[HSE06 hybrid DFT] orthorhombic CsAlH2 (space group No. 63): theoretical band gap = 1.4 eV
[PET-OMAD-S (machine-learned potential)] In6Se3S (space group Pm): transverse speed of sound in a polycrystal = 1.609 km/s, elastic Debye temperature = 183.1 K
[r²SCAN+rVV10] monoclinic Ba2SnTe2Se2 (space group No. 11): band centre from the valence band top (filled shells, Te 5s) = -10.38 eV, electrons per atom (filled shells, Te 5p) = 4.9, band centre from the valence band top (filled shells, Te 5p) = -1.64 eV, electrons per atom (filled shells, Se 4p) = 5.0, band centre from the valence band top (filled shells, Se 4p) = -2.22 eV
[r2SCAN meta-GGA] monoclinic BeP2O6 (space group No. 14): rms displacement at 298 K (O, a) = 0.106 Å, rms displacement at 298 K (O, b) = 0.103 Å, rms displacement at 298 K (O, c) = 0.106 Å
[r2SCAN meta-GGA] Ti3NbN4 (space group Pm-3m): reflectance (450 nm) = 52 %, reflectance (550 nm) = 81 %, reflectance (633 nm) = 90 %, reflectance (650 nm) = 91 %
[HSE06 hybrid DFT] triclinic PuSe2I2 (space group No. 2): theoretical band gap = 0.8 eV
[r²SCAN+rVV10] cubic Sr4SiP4 (space group No. 218): electrons per atom (filled shells, Si 3p) = 2.5, electrons per atom (filled shells, P 3p) = 4.6, band centre from the valence band top (filled shells, P 3p) = -1.38 eV
[r²SCAN+rVV10] ZrGeO4 (001) [I41/a] on SnO2 (100) [P42/mnm]: work of separation = 0.632 J/m², shortest distance across = 2.15 Å, interface dipole = -0.621 eV
[HSE06 hybrid DFT] cubic CuAl2O4 (space group No. 227), +1% [001] uniaxial strain, lateral dimensions fixed: largest spin moment on one atom = 0.773 μB
[r2SCAN meta-GGA] Au8Sn3 (space group C2/m): states at Fermi level with spin-orbit coupling = 0.29 per eV per atom
[HSE06 hybrid DFT] monoclinic Sc3GaAl4N8 (space group No. 8), under biaxial strain of -2% in the (010) plane: longest distance from Ga to its first shell of neighbours = 2.009 Å, strain normal to the (010) plane = 1.773 %
[r2SCAN meta-GGA] monoclinic Y4Ir2In5 (space group No. 10): states at the Fermi level = 0.60 per eV per atom
[r2SCAN meta-GGA] orthorhombic Fe14GaGe (space group No. 65): log moment slope with log volume = 0.63, hydrostatic bulk modulus = 163 GPa
[GGA-PBEsol] trigonal MgYPt2Si2 (space group No. 164): bulk modulus = 134 GPa
[Boltzmann equation in PET-OMAD, on a structure that the potential relaxed and DFT didn't] orthorhombic CdTe2 (space group No. 61), temperature: 300: share of the lattice thermal conductivity that is tunnelling between modes at 300 K by the Boltzmann equation in a learned potential = 41.21 %, share of the heat-carrying phonons' scattering that is by four-phonon collisions at 300 K by the Boltzmann equation in a learned potential = 13.7 %, free path beyond which half of the heat is carried at 300 K by the Boltzmann equation in a learned potential = 4.6 nm, lattice thermal conductivity along a at 300 K by the Boltzmann equation in a learned potential = 0.46 W/(m K), lattice thermal conductivity along b at 300 K by the Boltzmann equation in a learned potential = 0.43 W/(m K), lattice thermal conductivity along c at 300 K by the Boltzmann equation in a learned potential = 0.47 W/(m K)
[GGA-PBEsol] RbKHgP (space group P63mc): lowest optical phonon at the zone centre (negative if imaginary) = -36.07 cm⁻¹
[r2SCAN meta-GGA] monoclinic CaMgAmNbO6 (space group No. 7): mean electron mass = 6.20 m_e
[r2SCAN meta-GGA] orthorhombic Ti6Pd5Sb (space group No. 65): states at the Fermi level = 0.74 per eV per atom
[r²SCAN+U] monoclinic NaCa2PuO6 (space group No. 14): quadrupole coupling size (Ca) = 3.07 MHz, highest NQR line (Ca) = 0.622 MHz
[r²SCAN+rVV10] rhombohedral Ge4TeSe3 (space group No. 160): hole mass (in the ab plane) = 0.55 m_e, hole mass (along c) = 0.36 m_e
[HSE06 hybrid DFT] tetragonal Sm2O2Te (space group No. 139) (remark: without spin-orbit coupling): complexity factor of the electrons in HSE06 = 3, electron mass in HSE06, in the lightest direction = 1.66 mₑ, least vertical distance from the electrons' band to the next, near its edge, in HSE06 = 1.41 eV, assured complexity factor of the electrons in HSE06 = 3, assured density-of-states mass of the electrons in HSE06 = 5.15 mₑ, least vertical distance from the electrons' band to the next, near its edge, in HSE06, up to 5 eV = 1.41 eV
[r2SCAN meta-GGA] monoclinic Am(CN2)Cl (space group No. 11): mean Bader charge (Am) = 2.07 e, mean Bader charge (C) = 1.79 e, mean Bader charge (N) = -1.57 e, mean Bader charge (Cl) = -0.73 e
[GGA-PBEsol] monoclinic CsKLaBiSe4 (space group No. 10): shear modulus (Hill average) = 18.27 GPa, Young's modulus (Hill average) = 46.64 GPa, highest zone-centre vibration of the computed cell = 165.4 cm⁻¹, energy of mixing from Cs2LaBiSe4 and K2LaBiSe4 in the P2/m structure = 19.34 meV/atom, Poisson's ratio (Hill average) = 0.277, longitudinal speed of sound in a polycrystal = 3.344 km/s
[r2SCAN meta-GGA] brookite TiO2 (space group Pbca), +1.5% biaxial strain in the (001) plane: lattice constant a = 5.227 Å, lattice constant b = 9.333 Å, lattice constant c = 5.379 Å, density = 4.043 g/cm³, mean distance to the nearest neighbour = 1.903 Å, shortest distance from Ti to its first shell of neighbours = 1.881 Å; vs experiment: TiO2 (Pbca): a = 5.145, b = 9.184, c = 5.447 Å (diffraction, on the paper's own axes); unstrained TiO2 (brookite, Pbca): density 4.11 g/cm³ (typical value for natural mineral)